- Co1 Fe1 Zn1 in I4mm, #107: DFT-r2SCAN V/N 12.1 A^3/atom
- Ir1 Lu2 Rh1 in Fm-3m, #225: DFT-r2SCAN V/N 18.5 A^3/atom
- C5H17N2NaO11P2 in P-1: r²SCAN+rVV10 V/N 8.6 A^3/atom; vs measured: volume = 8.98 Å³/atom (193 K, diffraction)
- Au4 Pd1 Sc5 in P4/mmm, #123: DFT-r2SCAN V/N 19.1 A^3/atom
- Al4 Co1 Cu1 Ti4 in Amm2, #38: DFT (LDA) V/N 14.1 A^3/atom
- Fe4 Ni1 Pd3 in C2/m, #12: DFT-r2SCAN V/N 13.1 A^3/atom
- HfTiC in R-3m, 2 + 2 superlattice: DFT-PBEsol V/N 14.6 A^3/atom
- ordered In₀.₂₅Al₀.₇₅P in Amm2, #38: MACE-MPA-0 (machine-learned potential) V/N 22.1 A^3/atom
- Ga2 Si3 Y3 in Cmcm, #63: DFT-r2SCAN V/N 20.4 A^3/atom
- Ag2 Ge1 Se8 Si1 Sn2 in C2, #5, -1% equibiaxial strain in (010): CHGNet 0.3.0 (machine-learned potential) (remark: doubtful: it relaxed to a cell whose proportions differ from the given one's by over 8%) V/N 28.2 A^3/atom
- Mo1 Ru2 Si1 in P4/mmm, #123: MS-PBEl V/N 13.4 A^3/atom
- LaTaO4 in Cmc21: DFT-r2SCAN V/N 13.7 A^3/atom; vs measured: volume = 13.61 Å³/atom (diffraction)
- RbMnBr3 in P63cm: r²SCAN+U+rVV10 V/N 30.7 A^3/atom; vs measured: RbMnBr3 (P63/mmc): volume = 31.55 Å³/atom (diffraction)
- CaMgB6O8(OH)6·3H2O in P2/c: DFT-r2SCAN V/N 8.5 A^3/atom; vs measured: volume = 8.54 Å³/atom (diffraction)
- Al1 As2 Ni7 Sb2 in I4/mmm, #139: DFT-r2SCAN V/N 15.1 A^3/atom
- S1 Se1 Ta2 Ti2 in Imma, #74: HSE06+D3(BJ) V/N 16.2 A^3/atom
- Sb4 Zr5 in P6₃/mcm, #193: DFT-r2SCAN V/N 22.2 A^3/atom
- Fr2NpS4 in I4/mmm: r²SCAN+rVV10 V/N 33.5 A^3/atom
- In2Al2SbAs3 in P3m1: DFT-PBEsol V/N 27.0 A^3/atom
- Ba2 Mo1 O6 Sr1 in Fm-3m, #225: DFT (LDA) V/N 15.2 A^3/atom
- C3 Ta2 Zr2 in C2/m, #12: DFT-r2SCAN V/N 13.7 A^3/atom
- Hf1 O1 Zr1 in Pmn2₁, #31: DFT-r2SCAN V/N 15.6 A^3/atom
- Ba1 Ge1 P1 in P-6m2, #187: DFT-HSE06 V/N 27.2 A^3/atom
- Fe4Ru3Pd in P-6m2: DFT-r2SCAN V/N 13.2 A^3/atom
- CdSnPAs in I212121, +2% biaxial strain in the (100) plane: DFT (LDA) V/N 26.1 A^3/atom
- Ir3 Se2 Te4 in C2/m, #12, -0.75% axial strain in the [100] direction: DFT-r2SCAN V/N 22.6 A^3/atom
- Ca2Ni0.25Co0.75WO6 in P21/c, random alloy: r²SCAN+U V/N 11.6 A^3/atom
- BiGa2RuO8 in Cmmm: DFT-r2SCAN V/N 11.0 A^3/atom
- C1 O2 in Pbcn, #60, under an applied pressure of 1.5 GPa: rVV10 V/N 12.7 A^3/atom; vs measured: C1 O2 (Pa-3) at ambient pressure: volume = 14.82 Å³/atom (150 K, diffraction)
- Ag3 Au1 Sb4 Te4 in P1, #1, atomic ordering with Cm symmetry: DFT-PBEsol V/N 26.5 A^3/atom
- As2 S5 Si1 in P-1, #2: r²SCAN+rVV10 V/N 24.0 A^3/atom
- Ag1 Pd1 Sc1 Y1 in P4mm, #99: DFT-r2SCAN V/N 20.7 A^3/atom